Simulation summary

Task: estimate the DFT-HSE06 result for magnesium replacing aluminum in grossular (Ca3Al2Si3O12) (remark: further charges may be stable).
Answer: donor level (0/+) above E_v 0.58 eV, donor level (0/+) below E_c 6.49 eV, acceptor level (−/0) above E_v 0.70 eV and acceptor level (−/0) below E_c 6.36 eV

Task: estimate the DFT-r2SCAN result for Cs2UTe3O12 (space group R-3m).
Answer: magnetic moment per atom 0.06 Bohr magnetons per atom

Task: estimate the r2SCAN+rVV10 result for O13 P2 Te4 (space group P21/c, No. 14).
Answer: bulk modulus K 50 GPa

Task: estimate the r2SCAN+rVV10 result for melt-quenched amorphous As–Te–Se (5 at.% As, 80 at.% Te and 15 at.% Se) (remark: a learned potential made the glass; this method failed its lab check; its conductivities tend to be low).
Answer: κ_AF at room temperature 0.143 W/m-K and thermal diffusivity α at room temperature 0.125 mm²/s

Q: What does r2SCAN+U give for MnScO3 (space group P21/c)?
A: The average vibrational frequency of the manganese atoms is 280 cm-1, the average vibrational frequency of the scandium atoms is 263 cm-1 and the average vibrational frequency of the oxygen atoms is 427 cm-1.

Q: What does DFT-r2SCAN give for intermetallic Y6GaSn2 (space group P-62m, No. 189)?
A: The Sn 5s PDOS per atom integrated over occupied states is 1.4, the E_F-referenced center of mass of the occupied Sn 5s partial DOS is -7.37 eV, the Sn 5p PDOS per atom integrated over occupied states is 3.3 and the E_F-referenced center of mass of the occupied Sn 5p partial DOS is -1.97 eV.

Q: What does DFT-r2SCAN give for Pd9Cu2Zn (space group P4/mmm)?
A: The main component V_zz of the EFG tensor at Cu is 0.00 ×10²¹ V/m², the main component V_zz of the EFG tensor at Zn is -0.15 ×10²¹ V/m², the asymmetry parameter of the electric field gradient at Zn is 0.00, the Zn quadrupolar coupling magnitude is 0.452 MHz and the highest-frequency Zn NQR line is 0.136 MHz.

Q: What does DFT-PBEsol give for the praseodymium ruthenium silicide PrRuSi (space group P4/nmm, No. 129)?
A: The DOS near E_F (about ±0.2 eV) is 2.268 states/eV per atom, the DOS spin polarization near E_F is 63.86 % and the maximum site-projected spin moment is 1.972 Bohr magnetons.
Experimentally, it has an ordered moment of 2.67 μB (for Pr, neutron diffraction).

Task: estimate the r2SCAN+rVV10 result for amorphous Ge12As7S81 (remark: a learned potential made the glass).
Answer: vibrational specific heat (harmonic, T = 100 K) 0.322 J/(g K), vibrational specific heat (harmonic, T = 150 K) 0.419 J/(g K), vibrational specific heat (harmonic, T = 200 K) 0.482 J/(g K), vibrational specific heat (harmonic, T = 250 K) 0.523 J/(g K), vibrational specific heat (harmonic, T = 300 K) 0.549 J/(g K) and vibrational specific heat (harmonic, T = 400 K) 0.579 J/(g K)

Task: estimate the evGW0@PBEsol result for CaC2-III (space group C2/m, No. 12).
Answer: calculated VBM–CBM gap 4.28 eV

Task: estimate the DFT-r2SCAN result for the sodium lithium beryllium fluoride NaLiBeF4 (space group Pnma, No. 62).
Answer: mass density 2.54 g/cm^3, formation energy with respect to competing phases -1 meV per atom and atomisation energy per atom 4.72 eV per atom

Q: What does DFT-r2SCAN give for the praseodymium bismuth oxide Pr2BiO2 (space group I4/mmm, No. 139)?
A: The lightness (L*) is 50, the CIELAB a* (+ red, − green) is 43, the b* (CIELAB color) is 0.00 and the chroma C* is 43.

Task: estimate the r2SCAN+rVV10 with HSE06 band edges result for the orthorhombic CaSc2O4(001)/tetragonal MnF2(100) interface.
Answer: barrier height for holes going from CaSc2O4 to MnF2 -0.16 eV and barrier height for electrons going from MnF2 to CaSc2O4 0.22 eV

Task: estimate the DFT-r2SCAN result for NiZnSi (space group P4/nmm).
Answer: formation energy per atom -0.23 eV per atom

Task: estimate the r2SCAN+U result for the actinium nickel oxide Ac2NiO4 (space group I4/mmm, No. 139) (at 300 K).
Answer: grain-interior phonon thermal conductivity parallel to a at 100 nm grain size 2.3 W/m-K, lattice thermal conductivity κ_L of an individual 100 nm crystallite along the b axis 2.3 W/m-K and phonon thermal conductivity in the c direction inside one 100 nm grain 2.2 W/m-K

Task: estimate the r2SCAN+rVV10 result for the barium iron selenide BaFe2Se3 (space group Pm, No. 6).
Answer: C11 48.2 GPa, C12 25.2 GPa, C13 23.3 GPa, C22 89.9 GPa, C23 34.3 GPa and C33 57.6 GPa

Task: estimate the DFT-r2SCAN result for Ag5 Cl5 Hg4 P8 (space group C2/m, No. 12).
Answer: bulk modulus K 59 GPa

Q: What does LAK give for CaAlSiN3 (space group Cc)?
A: The a-axis length is 9.866 Å, the lattice constant b is 5.661 Å, the lattice constant c is 5.053 Å and the beta is 90.10 deg.

Q: What does DFT-HSE06 give for the barium lanthanum aluminum oxide BaLaAlO4 (space group P212121, No. 19)?
A: The calculated VBM–CBM gap is 6.08 eV.

Task: estimate the DFT-r2SCAN result for AgIn7 (space group Fm-3m).
Answer: Ag 4d PDOS per atom integrated over occupied states 9.8, E_F-referenced center of mass of the occupied Ag 4d partial DOS -4.73 eV, In 5s PDOS per atom integrated over occupied states 1.3, E_F-referenced center of mass of the occupied In 5s partial DOS -4.58 eV, In 5p PDOS per atom integrated over occupied states 1.8 and E_F-referenced center of mass of the occupied In 5p partial DOS -3.62 eV

Task: estimate the r2SCAN+rVV10 result for the yttrium gallium telluride YGaTe3 (space group Ama2, No. 40).
Answer: linear pressure coefficient of E_g -102 meV/GPa, calculated dE_g/d ln V 1.68 eV, calculated logarithmic volume derivative of the minimum direct bandgap 0.30 eV and modulus of hydrostatic compression 16.6 GPa

Task: estimate the TM result for intermetallic MnNi2In3 (space group P4/mmm, No. 123).
Answer: DOS near E_F (about ±0.4 eV) 0.538 states/eV per atom and maximum site-projected spin moment 3.405 Bohr magnetons

Task: estimate the DFT-r2SCAN result for the holmium gallium oxide Ho3GaO6 (space group Cmc21, No. 36).
Answer: formation energy per atom -3.51 eV per atom

Task: estimate the DFT-r2SCAN result for the calcium lanthanum sulfide Ca5LaS6 (space group C2/m, No. 12).
Answer: La 5d PDOS per atom integrated over occupied states 2.1, La 4f PDOS per atom integrated over occupied states 0.2, E_F-referenced center of mass of the occupied La 4f partial DOS -4.04 eV, S 3p PDOS per atom integrated over occupied states 5.2 and E_F-referenced center of mass of the occupied S 3p partial DOS -4.58 eV